Researchers measured TaC (face-centred cubic, Fm-3m, Z = 4) and found that its volume of the unit cell is 88.42 Å³, or 11.05 Å³ per atom. Researchers measured PtBi2 (pyrite, Pa-3, Z = 4) and found that its volume of the unit cell is 301.1 Å³, or 25.09 Å³ per atom. Researchers measured Au4Mn (tetragonal Ni4Mo-type, I4/m, 10 atoms per cell, X-ray diffraction) and found that its volume of the unit cell is 168.6 Å³, or 16.86 Å³ per atom. When BaZrS3 (Pnma, Z = 4) is measured, the volume of the unit cell is 495 Å³, or 24.75 Å³ per atom.